Simulation summary

## rhombohedral V2Ag2C [#166]
optB86b-vdW results
electronic DOS in a window of about ±0.2 eV centered on the Fermi energy: 0.751 states/eV per atom

## 1:2 ordered perovskite Ba3CaTa2O9
r²SCAN results
formation enthalpy: -3.35 eV atom⁻¹

## tetragonal HgBeTe2 [#122]
r2SCAN+rVV10 shifted to the HSE06 gap results
refractive index at 589 nm (E ⊥ c): 3.65
refractive index for 589 nm light polarised parallel to the c-axis: 3.39

## stannite Ag2ZnGeS4
vdW-DF-cx results
volume per atom: 21.7 Å³/atom

## rhombohedral NiZrN2 [#166]
r²SCAN results
net spin moment: 0.00 μB/atom

## cubic Cu4MnSe4 [#215], temperature: 300
Boltzmann equation in r2SCAN results
average phonon linewidth-to-frequency ratio at 300 K from the Boltzmann transport equation with r2SCAN: 3.27 %
coherence fraction κC/(κP + κC) at 300 K from r2SCAN BTE calculations: 3.35 %

## F-43m BAs(110) on Fm-3m TbN(100), fit 2
r2SCAN+rVV10 results
work of separation: 0.674 J m-2
minimum atom–atom distance between film and substrate: 3.00 Å
interfacial dipole: 0.987 eV

## RbSr2USe5 [Immm]
r2SCAN+rVV10 shifted to the HSE06 gap results
refractive index along the a axis at 589 nm: 2.91
refractive index n along [010] at λ = 589 nm: 3.05
refractive index for 589 nm light polarised parallel to the c-axis: 3.06

## rhombohedral BaSr2(AsO4)2 [#166]
r2SCAN shifted to the HSE06 gap results
refractive index at 589 nm (E ⊥ c): 1.79
refractive index for 589 nm light polarised parallel to the c-axis: 1.81

## orthorhombic NiGe [Pnma], no spin
r2SCAN+rVV10 results
volume per atom: 13.2 Å³/atom
measured: NiGe (Pnma): volume 13.40 Å³/atom (diffraction)

## monoclinic Sr2CuF8 [#12]
HSE results
computed Eg (one spin channel): 2.94 eV

## 4M-YSeF, for T = 300 K
r²SCAN results
lattice thermal conductivity κL in the a direction: 2.1 W/m-K
lattice contribution to the b-axis thermal conductivity: 3.7 W/m-K
c-axis phonon thermal conductivity kph: 2.2 W/m-K